Calculated properties

| crystal | space group | system | experiment | functional | V/N [Å³ per atom] |
|---|---|---|---|---|---|
| MoIr3 | P63/mmc | +1.2% biaxial strain in the (11-20) plane | unstrained MoIr3 (P63/mmc): volume = 14.29 Å³/atom (diffraction) | PET-MAD-S 1.6 (machine-learned potential) | 14.7 |